Ta4As3 [C2/m] by r²SCAN+rVV10 => incompressibility 107 GPa
Zr₃Se₄ [Cmmm, no. 65] by r²SCAN => incompressibility 86 GPa
Sc2Co2Sn2C [C2/m] by r²SCAN => incompressibility 98 GPa
C15 CaNi₂ [Fd3̄m, no. 227] by r²SCAN => incompressibility 102 GPa
Rh₄CuAl₅ [P4/mmm, no. 123] by r²SCAN => incompressibility 196 GPa
IrIn₂O₆ [Pnnm, no. 58] by MACE-MPA-0 (machine-learned potential) => incompressibility 82 GPa
MgCdTe2 [Pm] by r²SCAN+rVV10 => incompressibility 24 GPa
Ba₂UCdO₆ [Fm3̄m, no. 225] by GGA-PBEsol => incompressibility 114 GPa
Sc₇W₃O₂₀ [P2₁2₁2, no. 18] by r²SCAN+U => incompressibility 183 GPa
Ti₄AuZn [P4/mmm, no. 123] by r²SCAN => incompressibility 134 GPa
Ca₂MgIr₂In₃ [Cm, no. 8] by r²SCAN => incompressibility 68 GPa
In3CrF6 [R-3] by r²SCAN+U => incompressibility 25 GPa
Cr₆CN₃ [P1, no. 1] by r²SCAN => incompressibility 160 GPa
YSc₂In₂N₅ [Cm, no. 8] by MACE-MPA-0 (machine-learned potential) => incompressibility 165 GPa
Cr₂RhN [P6̄m2, no. 187] by r²SCAN => incompressibility 207 GPa
LiFe₂IO₆ [R3, no. 146] by SevenNet-0 (machine-learned potential) => incompressibility 62 GPa
Li₄Ni₃Pd₃Nb₂O₁₆ [Cm, no. 8] by r²SCAN+U => incompressibility 140 GPa
ZnInGa2 [P4/mmm] by r²SCAN => incompressibility 54 GPa
LaScP₂ [P4/mmm, no. 123] by PET-MAD-S 1.6 (machine-learned potential) => incompressibility 76 GPa
CaInAlGe₂ [P3m1, no. 156] by MACE-MPA-0 (machine-learned potential) => incompressibility 48 GPa
Mn₃Sn [Pm3̄m, no. 221] by r²SCAN => incompressibility 78 GPa [observed: Mn3Sn (hexagonal kagome, antiferromagnetic, P63/mmc): bulk modulus 64.5 GPa (single crystal, 300 K, resonant ultrasound spectroscopy)]
Zr₅TaN₅H₂ [R3m, no. 160] by r²SCAN => incompressibility 246 GPa
Ba8PdAg2Au [P2/m] by r²SCAN => incompressibility 15 GPa
VW₃N₅ [Cm, no. 8] by MACE-MPA-0 (machine-learned potential) (remark: doubtful: it relaxed to a cell whose proportions differ from the given one's by over 8%) => incompressibility 235 GPa